compound	space group	case	functional	remark	result	experiment
cubic MgIrPtAl	F-43m	-	r²SCAN	-	permittivity at 633 nm (ε1) -5.4; permittivity at 633 nm (ε2) 18	-
HfGe2	Pmmn	(112) surface	r²SCAN	-	surface energy 0.96 J/m2	-
monoclinic Nd<sub>2</sub>HgO<sub>4</sub>	C2/m	-	r²SCAN	-	bulk modulus 109 GPa	-
tetragonal MnFe<sub>2</sub>Co	I4/mmm	-	r²SCAN	-	volume 11.7 Å³/atom	-
cubic Ti<sub>3</sub>CuAl<sub>2</sub>C	Fd-3m	-	r²SCAN	-	mean Bader basin volume (Ti) 10.6 Å³; mean Bader basin volume (Cu) 23.8 Å³; mean Bader basin volume (Al) 12.6 Å³; mean Bader basin volume (C) 14.0 Å³	-
monoclinic Zn<sub>2</sub>SbN<sub>3</sub>	C2/m	-	r²SCAN+rVV10	-	energy of formation 0.16 eV/atom	-
Zr3Au4Zn4	Immm	-	r²SCAN	-	mean Bader basin volume (Zr) 14.8 Å³; mean Bader basin volume (Au) 22.4 Å³; mean Bader basin volume (Zn) 14.5 Å³	-
MgV6O5F19	P1	-	r²SCAN+U+rVV10	-	field gradient Vzz (Mg) -1.24 ×10²¹ V/m²; field gradient's asymmetry (Mg) 0.64; quadrupole coupling size (Mg) 5.99 MHz; highest NQR line (Mg) 1.68 MHz	-
monoclinic GeNTe	Cm	-	r²SCAN+rVV10	-	electron mass (along a) 0.26 m_e; electron mass (along b) 0.27 m_e; electron mass (normal to the ab plane) 5.6 m_e	-
monoclinic NaYMnWO<sub>6</sub>	P2<sub>1</sub>	-	r²SCAN+U	-	distance to the next valence band of its spin 0.00 eV	-
monoclinic BiSb<sub>3</sub>Te<sub>6</sub>	P2<sub>1</sub>/m	-	r²SCAN+rVV10	-	shear modulus 7.5 GPa; Young's modulus 20.4 GPa; Poisson ratio 0.36; density 6.41 g/cm³; hydrostatic bulk modulus 22.2 GPa; universal anisotropy index 16	BiSb3Te6 (alloy, R-3m): shear modulus 20 GPa (ultrasonic pulse-echo); Bi0.5Sb1.5Te3 (alloy, R-3m): Young's modulus 40.1 GPa (polycrystal, mechanically alloyed, spark plasma sintered, nanoindentation), Poisson's ratio 0.28 (polycrystal, hot pressed), bulk modulus 43.7 GPa (initial sample before powdering, 4 mass% excess Te, ultrasonic)
monoclinic Zn<sub>2</sub>WO<sub>4</sub>	C2/c	Rh<sub>W</sub>	r²SCAN, against HSE06's band edges	-	peak of the defect's emission 0.37 eV; defect's classical barrier to capture 0.09 eV	-
Ge(110)–NiSi<sub>2</sub> interface	-	-	r²SCAN	-	interface energy 0.71 J/m²	-
orthorhombic BaTiV<sub>2</sub>O<sub>6</sub>	Cmc2<sub>1</sub>	-	r²SCAN+U	-	net moment 0.00 μB/atom	-
trigonal NbVW	P-3m1	-	r²SCAN	without LO-TO splitting	top optical phonon 273 cm-1	-
Nb2MoRh	P4/mmm	(001) surface, ending in half a plane of Rh over Nb	r²SCAN	-	tensile surface stress averaged over directions 2.5 N/m	-
amorphous Co63B22Zr15	-	-	r²SCAN	a learned potential made the glass	density 7.87 g/cm³	-
tetragonal Au<sub>4</sub>Co<sub>3</sub>	I4/mmm	-	SevenNet-l3i5 (machine-learned potential)	-	energy of formation 0.18 eV/atom	-
orthorhombic TiAuGaAl	Pmmm	-	r²SCAN	-	electrons per atom (filled shells, Ti 3d) 3.1; band centre from the Fermi level (filled shells, Ti 3d) -1.74 eV; electrons per atom (filled shells, Au 5d) 9.5; band centre from the Fermi level (filled shells, Au 5d) -5.64 eV; electrons per atom (filled shells, Ga 4s) 1.1; band centre from the Fermi level (filled shells, Ga 4s) -7.02 eV	-
monoclinic Sr<sub>2</sub>IrTaO<sub>6</sub>	C2/m	-	r²SCAN	-	mean Bader basin volume (Sr) 15.8 Å³; mean Bader basin volume (Ir) 12.8 Å³; mean Bader basin volume (Ta) 8.8 Å³; mean Bader basin volume (O) 12.2 Å³	-
yellow-phase CsSnI<sub>3</sub>	-	-	HSE06	-	electronic permittivity 4.73; refractive index 2.17; birefringence 0.175; reflectance below the gap 0.137; electronic polarisability 28.7 Å³ per formula unit	-
hexagonal Y<sub>2</sub>Fe<sub>3</sub>Ir	P6<sub>3</sub>/mmc	-	r²SCAN + spin-orbit coupling	-	spin magnetisation 0.77 T	-
monoclinic HfGe<sub>3</sub>O<sub>8</sub>	P2	-	optPBE-vdW	-	calculated band gap 2.88 eV	-
orthorhombic ScPd<sub>3</sub>Ga	Cmcm	-	r²SCAN	-	interband ε2 (3 eV) 11; interband ε2 (5 eV) 7.8	-